When Fe incorporated on the Rh sublattice in Pt2RhZn [Cmmm, no. 65] (substitution level 1/8) is calculated with r²SCAN, the lattice constant a is 5.528 Å, the lattice constant b is 7.537 Å, the lattice constant c is 2.752 Å, the mean distance from the doped site to its 12 nearest neighbours is 2.718 Å and the change in volume per atom is -0.136 %. When interstitial H in Bi6O18TeTi3 [P1, no. 1] (growth conditions giving the lowest defect formation energy) is calculated with r2SCAN with HSE06 band edges (remark: further charges may be stable), the formation energy with Fermi level at valence band top (charge +1) is -1.54 eV and the formation energy with Fermi level at valence band top (charge -1) is 4.06 eV. We ran r2SCAN+rVV10 on BaClNSr [R-3m, no. 166] and found that its calculated least direct gap is 1.64 eV. We ran r2SCAN+rVV10 on AgNSr6 [C2/m, no. 12] (remark: metallic, and in good metals electrons carry most of the heat) and found that its bulk over shear modulus is 1.85, its longitudinal sound speed is 3.06 km/s, its transverse sound speed is 1.72 km/s, its mean sound speed is 1.91 km/s, its Debye temperature is 167 K and its minimum lattice thermal conductivity is 0.31 W/(m K). When H-phase AlCTi2 is calculated with rVV10, the bulk modulus is 138 GPa. Measurements on it find a bulk modulus of 144 GPa (polycrystal, ultrasonic speeds of sound). When Cu2GeS2Se2Zn [Pmn21, no. 31] is calculated with r2SCANh, the static dielectric constant is 9.6. We ran r²SCAN on Ga2YZn(110) surface [Cmcm, no. 63] and found that its work function is 3.41 eV. When O6SbTiY [P312, no. 149] is calculated with r²SCAN, the bulk over shear modulus is 2.16, the longitudinal sound speed is 7.07 km/s, the transverse sound speed is 3.79 km/s, the mean sound speed is 4.23 km/s, the Debye temperature is 542 K and the minimum lattice thermal conductivity is 1.5 W/(m K). When Al3CoTa2 [R-3m, no. 166] is calculated with SevenNet-l3i5 (machine-learned potential), the lowest optical phonon at the zone centre (negative if imaginary) is 70.21 cm⁻¹. We ran PBEsol with the coupling to phonons on GeLiO4Zn2 [I-42m, no. 121] and found that its Sommerfeld coefficient γ is 4.80 mJ/(mol K²). When an Ag-on-Te antisite defect in ordered AgTe0.5S1.5 [Cc, no. 9] is calculated with r2SCAN with HSE06 band edges, the transition level above valence band (0/-1) is 1.13 eV and the transition level below conduction band (0/-1) is 1.14 eV. We ran r²SCAN on Pt3Se8V2 [Pbam, no. 55] and found that its electron density of states mass is 1.8 m_e, its effective density of conduction states at 300 K is 6.3e+19 per cm³, its distance to the next conduction band is 0.00 eV, its hole mass is 1.5 m_e, its hole density of states mass is 2.6 m_e and its effective density of valence states at 300 K is 1.1e+20 per cm³. We ran r²SCAN on B9MgN [R-3m, no. 166] and found that its Frohlich binding (hole) is 62 meV and its Frohlich binding (electron) is 35 meV. We ran HSE06 on Si on Ge's site next to a vacancy of Ge in rutile GeO2 [P42/mnm] (remark: the host may rearrange around Si_Ge–v_Ge(0); Si_Ge–v_Ge can rearrange into a lower defect; v_Ge(0) can rearrange into a lower defect; the host may rearrange around v_Ge(0); v_Ge can rearrange into a lower defect) and found that its binding energy (positive if they attract) (between neutral defects) is -0.06 eV. When Ba2InS5Tb [Cmc21, no. 36] is calculated with r2SCAN+rVV10 shifted to the HSE06 gap, the refractive index at 589 nm (along a) is 2.47, the refractive index at 589 nm (along b) is 2.41 and the refractive index at 589 nm (along c) is 2.45. We ran r²SCAN on GeSbZr [P4/nmm, no. 129] and found that its formation energy is -0.65 eV per atom.